Calculated properties

Task: estimate the r²SCAN+U result for CuNi2O3 [C2/m].
Answer: net spin moment 0.00 μB/atom

Q: What does r²SCAN+rVV10 give for orthorhombic NaCa2YO4 [Pmmm, No. 47]?
A: The net spin moment is 0.00 μB/atom.

Task: estimate the DFT-LDA result for orthorhombic Pd3In [Pmmn, No. 59].
Answer: net spin moment 0.00 μB/atom

Task: estimate the r2SCAN meta-GGA result for YNiIn [P-62m].
Answer: net spin moment 0.00 μB/atom

Q: What does r²SCAN+U give for Ac2MnFeO6 [C2/m]?
A: The net spin moment is 0.00 μB/atom.

Q: What does HSE06 hybrid DFT give for double perovskite NaBa2OsO6?
A: The net spin moment is 0.00 μB/atom.
In experiments on NaBa2OsO6 (Fm-3m), the saturation moment per atom is 0.02 μB (magnetization).

Task: estimate the r2SCAN meta-GGA result for La2Cu2Al [P4/mbm].
Answer: net spin moment 0.00 μB/atom

Task: estimate the r2SCAN meta-GGA result for tetragonal GeAs [I4mm, No. 107].
Answer: net spin moment 0.00 μB/atom

Task: estimate the r²SCAN+U result for triclinic Ba2MnO3 [P-1, No. 2].
Answer: net spin moment 0.00 μB/atom

Task: estimate the DFT (PBE) result for Be2(SO4)F2 [I-42d].
Answer: net spin moment 0.00 μB/atom

Q: What does r2SCAN meta-GGA give for tetragonal CaSmNiO4 [I4mm, No. 107] (remark: 4f moments left out; the magnetic order is undecided)?
A: The net spin moment is 0.14 μB/atom.

Q: What does r2SCAN meta-GGA give for SrPbMoO5 [C2/m]?
A: The net spin moment is 0.00 μB/atom.

Q: What does r²SCAN+D4 give for rhombohedral SbF3 [R-3, No. 148]?
A: The net spin moment is 0.00 μB/atom.

Task: estimate the r2SCAN meta-GGA result for Na2CoCrF7 [C2/m].
Answer: net spin moment 0.27 μB/atom
Experiment gives Na2CoCrF7 (Imma) a saturation moment per atom of 0.00491 μB (spontaneous moment, extrapolated to 0 K, magnetisation).

Q: What does r2SCAN meta-GGA give for tetragonal Nb4NiSi [P4/mcc, No. 124]?
A: The net spin moment is 0.00 μB/atom.

Task: estimate the r²SCAN+rVV10 result for tetragonal K2CrF6 [I4/mmm, No. 139] (remark: the magnetic order is undecided).
Answer: net spin moment 0.00 μB/atom

Task: estimate the r2SCAN meta-GGA result for triclinic Bi(BF4)F2 [P1, No. 1].
Answer: net spin moment 0.00 μB/atom

Q: What does r2SCAN meta-GGA give for tetragonal CsNbMoO6 [P41, No. 76]?
A: The net spin moment is 0.00 μB/atom.

Task: estimate the r²SCAN+rVV10 result for monoclinic NaSO3F·H2O [P21, No. 4].
Answer: net spin moment 0.00 μB/atom

Q: What does DFT-LDA give for SiPN3 [Cc]?
A: The net spin moment is 0.00 μB/atom.

Q: What does r²SCAN+rVV10 give for tetragonal HfNBr [P4/nmm, No. 129]?
A: The net spin moment is 0.00 μB/atom.

Q: What does DFT (PBE) give for orthorhombic Li2SrGe [Pmmn, No. 59]?
A: The net spin moment is 0.00 μB/atom.

Task: estimate the DFT (PBEsol) result for cubic Zr3InC [Pm-3m, No. 221].
Answer: net spin moment 0.00 μB/atom

Task: estimate the r²SCAN+rVV10 result for LaPaO4 [P4/mmm].
Answer: net spin moment 0.00 μB/atom

Q: What does DFT (PBEsol) give for orthorhombic NaAl2B4 [Immm, No. 71]?
A: The net spin moment is 0.00 μB/atom.

Task: estimate the HSEsol result for příbramite (CuSbSe2) [Pnma].
Answer: net spin moment 0.00 μB/atom

Q: What does r2SCAN meta-GGA give for trigonal Eu2OF2 [P-3m1, No. 164] (remark: the magnetic order is undecided)?
A: The net spin moment is 2.80 μB/atom.

Task: estimate the r2SCAN meta-GGA result for orthorhombic CaYGe3 [Cmcm, No. 63].
Answer: net spin moment 0.00 μB/atom

Task: estimate the r2SCAN meta-GGA result for RbKWO4 [Cmcm].
Answer: net spin moment 0.00 μB/atom

Q: What does r²SCAN+rVV10 give for delta-K3AlF6?
A: The net spin moment is 0.00 μB/atom.

Q: What does DFT (PBE) give for Ca2CrO4 [I4/mmm] (+3% biaxial strain in the (001) plane)?
A: The net spin moment is 0.29 μB/atom.

Q: What does r2SCAN meta-GGA give for orthorhombic ScFeB4 [Pbam, No. 55]?
A: The net spin moment is 0.00 μB/atom.